With r2SCAN, we obtain for zircon-type scandium phosphate (I4_1/amd, tetragonal) a calculated band gap of 5.2 eV. In experiments on it, the optical gap is 7.5 eV (powder, exciton peak in VUV luminescence excitation spectrum).
Calculations on SrBa2Ge6 (Immm, orthorhombic) with HSE06 yield a calculated band gap of 0.0 eV.
Calculations on Hf3Cu4Si2 (P-62m) with r2SCAN yield a calculated band gap of 0.0 eV.
With HSE06, we obtain for Sn2Cu2InAg3 (Amm2, orthorhombic) (remark: doubtful: it relaxed to a cell whose proportions differ from the given one's by over 8%) a calculated band gap of 0.0 eV.
Calculations on InSiS3 (P-31m, trigonal) with LDA yield a calculated band gap of 1.1 eV.
Calculations on BiSn2F (P1, triclinic) with r2SCAN+rVV10 yield a calculated band gap of 0.0 eV.
With r2SCAN+U, we obtain for CoLaPbSbO6 (Pc, monoclinic) a calculated band gap of 3.2 eV.
With HSE06, we obtain for InGdSe2 (R-3m, rhombohedral) a calculated band gap of 1.3 eV.
With HSE06+D3, we obtain for BePo (beryllium polonide) (F-43m, cubic) a calculated band gap of 2.1 eV.
With HSE06, we obtain for ZrAg2F6 (P2_1/c, monoclinic) a calculated band gap of 4.5 eV.
With HSE06, we obtain for Ti2FrCl7 (P2_1/m, monoclinic) a calculated band gap of 2.8 eV.
Calculations on MgHg3S4 (Amm2, orthorhombic) ([001]–[010] shear strain: +2.4%) with HSE06 yield a calculated band gap of 1.1 eV.